Computed values

## La-Co-Ni compound LaCoNi₂ (space group R3m, No. 160)
r2SCAN results
CIE L*: 80
CIELAB a* (+ red, − green): 1
yellowness (b*): 2
C*: 3

## Ni₀.₆₆₇Cu₀.₃₃₃Nb₂O₆ (space group Pbcn, No. 60), random solid solution
r2SCAN+U results
remark: The cell didn't keep the structure that is given, since the atoms of one kind of site moved 0.08 Å together, so its values are those of a distorted form
enthalpy of mixing: 1.7 meV/atom
interaction parameter Ω: 0.067 eV per shared site
net spin magnetic moment per atom: 0.19 μ_B/atom
calculated density: 5.62 g/cc
excess volume relative to Vegard's law: -0.1 %

## indium(III) selenide (space group Cc, No. 9), In self-interstitial (Inᵢ)
r2SCAN+rVV10 with HSE06 band edges results
number of singly occupied orbitals in the +3 charge state: 0.00
number of singly occupied orbitals in the +2 charge state: 1
number of singly occupied orbitals in the +1 charge state: 0.00

## Y₆NiTe₅ (yttrium nickel telluride) (space group C2/m, No. 12)
r2SCAN+rVV10 results
reflection dip wavelength λ_dip: 650 nm
dip reflectance: 25 %

## half-Heusler HfNiSn (space group F-43m)
r2SCAN with HSE06 band edges results
p-type pinning energy E_pin(p) − E_VBM: -0.64 eV
n-type pinning energy below the conduction band minimum: -1.01 eV

## Pd7Zn (space group Fm-3m)
r2SCAN results
volume scaling exponent of the magnetic moment: 10.5
B: 178 GPa

## crystalline Nb₃W/HfO₂ interface, with 7 interfacial O atoms per nm²
r2SCAN results
remark: a learned potential made the glass; this method failed its lab check
Φ_m,eff: 4.186 eV

## antimony phosphate (space group P2₁/m, No. 11), n-type carriers
r2SCAN with spin–orbit coupling results
max. power factor/τ (T = 300 K): 14 ×10¹⁰ W/(m K² s)
max. power factor/τ (T = 600 K): 33 ×10¹⁰ W/(m K² s)
max. power factor/τ (T = 900 K): 45 ×10¹⁰ W/(m K² s)

## BaRhTaO6 (space group P312)
r2SCAN results
hole effective mass in the ab plane: 3.2 m0

## zinc-blende Ge₀.₅Si₀.₅ (space group F4̄3m, No. 216), interstitial Ta (Taᵢ)
r2SCAN with HSE06 band edges results
E_ZPL (hole capture, initial charge 0): 0.58 eV
d_FC (hole capture, initial charge state 0): 0.13 eV
mean phonon energy ħω for hole capture at q = 0: 25 meV
Huang–Rhys factor (lower bound) for hole capture in the 0 charge state: 5.2
classical NMP hole-capture barrier (initial charge state 0): 0.37 eV
emission peak energy for radiative hole capture in charge state 0: 0.45 eV

## Sr₂SbH (space group P4/nmm, No. 129)
r2SCAN+rVV10 results
magnetization M: 0.0 μ_B/atom

## TlAg2AuF8 (space group P-1)
r2SCAN with spin–orbit coupling results
band gap E_g including spin-orbit coupling (r2SCAN): 0.99 eV

## IrPSe (space group Pbca, No. 61)
r2SCAN shifted to the HSE06 gap results
refractive index along the a axis at 589 nm: 4.02
n (E ∥ b, λ = 589 nm): 3.98
real part of the refractive index for E ∥ c at 589 nm: 4.02

## YBiPdSe3 (space group Cmcm)
r2SCAN+rVV10 results
CIE L*: 72
CIELAB a* (+ red, − green): 0.00
yellowness (b*): 0.00
C*: 0.00

## AgPb₃Br₆Cl₂ (space group C2/m, No. 12)
r2SCAN+rVV10 results
Ag local moment: 0.26 μB

## Ti₅Si₃B (space group P6₃/mcm, No. 193)
r2SCAN results
magnetization M: 0.0 μ_B/atom

## AsTe₅ (space group Cmmm, No. 65)
r2SCAN+rVV10 results
calculated density: 6.54 g/cc
formation energy ΔE_cp relative to the most competing phases: 82 meV/atom
atomisation energy per atom: 2.49 eV atom⁻¹
Fermi-level density of states: 0.52 per eV per atom

## La₂RuOsP₂O₂ (space group P4̄m2, No. 115), Mössbauer signal from 99Ru nuclei
r2SCAN results
Ru Mössbauer isomer shift with respect to ruthenium metal: -0.42 mm/s
e²qQ for Ru: 0.40 mm/s
ruthenium electric field gradient (V_zz): 5.14 ×10²¹ V/m²
Ru quadrupolar asymmetry parameter η_Q: 0.00

## C₇H₁₁N₃O₃ (space group P1̄, No. 2)
r2SCAN+rVV10 results
energy above the hull (EAH): 325 meV/atom
atomisation energy per atom: 4.48 eV atom⁻¹
calculated density: 1.47 g/cc

## Tl₂SnVF₆ (thallium tin vanadium fluoride) (space group Pmmn, No. 59)
r2SCAN+U results
T_C: 0.67 K
mean-field ordering temperature: 1.3 K
Curie-Weiss temperature θ_CW: 1.3 K
magnon energy bandwidth: 0.45 meV

## chalcopyrite CdSnAs2 (space group I-42d)
vdW-DF3-opt2 results
C33: 68.6 GPa
C44: 31.1 GPa
C66: 30.6 GPa

## OsO2 (space group P42/mnm)
r2SCAN results
cell volume per atom: 11 Å³/atom
measured: volume 10.75 Å³/atom (diffraction)

## C6H14O6 (space group P21)
r2SCAN+rVV10 results
elastic stiffness constant C44: 8.9 GPa
elastic stiffness constant C55: 3.8 GPa
elastic stiffness constant C66: 13.7 GPa
elastic stiffness constant C15: 1.8 GPa
elastic stiffness constant C25: 0.8 GPa
elastic stiffness constant C35: 0.3 GPa

## Li2CeN2 (space group P-3m1)
r2SCAN results
calculated density: 5.02 g/cc
formation energy ΔE_cp relative to the most competing phases: -145 meV/atom
atomisation energy per atom: 4.46 eV atom⁻¹